Computed values

compound & space group & system & functional & result & experiment \\
\hline
Bi$_2$OCl$_2$F$_2$ & P2$_1$/m & - & r²SCAN+rVV10 & E$_f$ -1.85 eV per atom & - \\
indium(II) telluride & Fm$\bar{3}$m & at 1.5 GPa & DFT (PBEsol) & lattice parameter along the a axis 6.101 Å; crystallographic density D$_x$ 7.089 g cm⁻³; average nearest-neighbor distance 3.051 Å; minimum first-shell coordination distance d$_{min}$ of In 3.051 Å; maximum first-shell In–neighbour separation r$_{max}$ 3.051 Å; ΔV/V -2.805 % & InTe (Fm-3m) at ambient pressure: a = 6.154 Å; InTe (I4/mcm) at ambient pressure: density 6.29 g/cm³ (298 K) \\
PaO$_2$F & Cmcm & - & r²SCAN+rVV10 & crystallographic density D$_x$ 7.97 g cm⁻³; formation energy ΔE$_{cp}$ relative to the most competing phases 59 meV atom⁻¹; atomisation energy per atom 7.22 eV per atom & - \\
dilithium cuprate & P$\bar{1}$ & - & DFT (r2SCAN) & crystallographic density D$_x$ 3.90 g cm⁻³; atomisation energy per atom 4.00 eV per atom & Li2CuO2 (Immm): density 3.68 g/cm³ (single crystal, X-ray diffraction) \\
akimotoite (magnesium metasilicate) & R$\bar{3}$ & - & PET-OMAD-S (machine-learned potential) & stiffness matrix element C44 103.2 GPa; Poisson's ratio (Hill) 0.238; longitudinal acoustic velocity (polycrystalline average) 9.815 km s⁻¹; polycrystalline shear wave velocity 5.754 km s⁻¹; Debye temperature derived from elastic moduli 918.2 K & C44 106 GPa (ilmenite, single crystal), Poisson's ratio 0.24 (akimotoite), longitudinal speed of sound 10.1 km/s (ilmenite, 298 K, isotropic average from elastic moduli), transverse speed of sound 5.84 km/s (Brillouin scattering), Debye temperature 943 K (ilmenite, 298 K, from elastic constants, from room-temperature elastic moduli) \\
ErTi$_3$Bi$_4$ & Fmmm & - & DFT (PBE) & modulus of elasticity in shear 47 GPa; Young's modulus of elasticity 117 GPa & - \\
Ca$_2$MgMoO$_6$ & R3 & - & r²SCANh & calculated E$_g$ (direct) 4.12 eV; crystallographic density D$_x$ 3.99 g cm⁻³; formation energy ΔE$_{cp}$ relative to the most competing phases 80 meV atom⁻¹ & - \\
Eu$_3$(BO$_3$)$_2$ & C2/m & - & r²SCAN+U, with Eu²⁺ and U = 5 eV & energy position of the first unoccupied 4f state from r²SCAN+U 12.3 eV; r2SCAN+U energy of the highest occupied 4f state 2.2 eV & - \\